Simulation summary

LiAgGa₂Po₄ [I-4] / HSE06+D3 (remark: without spin-orbit coupling) / computed bandgap energy 0.85 eV
Cs₂TlLaO₄ [I-4] / HSE06 hybrid DFT / computed bandgap energy 3.30 eV
Mg₂BO₃F [R-3c] / r2SCAN meta-GGA / computed bandgap energy 5.06 eV
KLi₂AcAs₂ [P-3m1] / r²SCAN+rVV10 / computed bandgap energy 1.34 eV
RuO₃ (ruthenium trioxide) [R-3c] / HSE06 hybrid DFT / computed bandgap energy 0.00 eV
Eu₂SbH [P4/nmm] / HSE06 hybrid DFT / computed bandgap energy 0.36 eV
Hf₂Pd₂InSb [I-42d] / r2SCAN meta-GGA / computed bandgap energy 0.46 eV
Nd₂Sm₂NICl₄ [C2/m] / HSE06 hybrid DFT (remark: 4f levels left out) / computed bandgap energy 0.00 eV
ZrTi₂Ir₂In₃ [Amm2] / r2SCAN meta-GGA / computed bandgap energy 0.00 eV
Ba4Zn3GeF16 [P1] / HSE06 hybrid DFT / computed bandgap energy 5.72 eV
Ge₄STe₃ [R3m], (0001)-plane biaxial strain: +0.5% / TPSSh / computed bandgap energy 0.64 eV
Yb₂Si₅N₈ [Cc] / HSE06 hybrid DFT / computed bandgap energy 2.16 eV
Sn6CuAg5 [R-3] / HSE06 hybrid DFT / computed bandgap energy 0.00 eV
Ni₃Cu₃Ga₂ [Pmmm] / SOGGA11 / computed bandgap energy 0.00 eV
Nd₂Te₃ (neodymium sesquitelluride) [Pnma] / HSE06 hybrid DFT (remark: 4f levels left out) / computed bandgap energy 0.40 eV [lab value: Nd2Te3 (Th3P4 type, I-43d): band gap 0.6 eV]
Cd₂Hg₂STe₃ [P3m1], +1% biaxial strain in (0001), no Poisson relaxation / HSE06 hybrid DFT / computed bandgap energy 0.25 eV
Sr2CaBiO6 [P21/c] / HSE06 hybrid DFT / computed bandgap energy 0.19 eV
W₂SiGe [Cmmm] / r²SCAN+rVV10 / computed bandgap energy 0.00 eV
Ca₄TeSF₄ [Cmmm], uniaxially strained by -1.2% along [010] / DFT-LDA / computed bandgap energy 2.33 eV
Sr₂ZnSbP [P2₁/m] / r²SCAN+rVV10 / computed bandgap energy 0.67 eV
Cu₂CdSiS₄ [Pmn2₁] / PBEsol0 / computed bandgap energy 2.98 eV [lab value: band gap 2.45 eV (wurtz-stannite, 300 K, indirect)]
trirutile Ta₂VO₆ / r²SCAN+U / computed bandgap energy 0.85 eV
Bi₃ReO₈ [I2₁3] / HSE06 hybrid DFT / computed bandgap energy 3.86 eV
tetragonal barium molybdate / evGW@r²SCAN / computed bandgap energy 7.21 eV [lab value: optical gap 4.43 eV (at an unstated temperature, by optical absorption, on a single crystal)]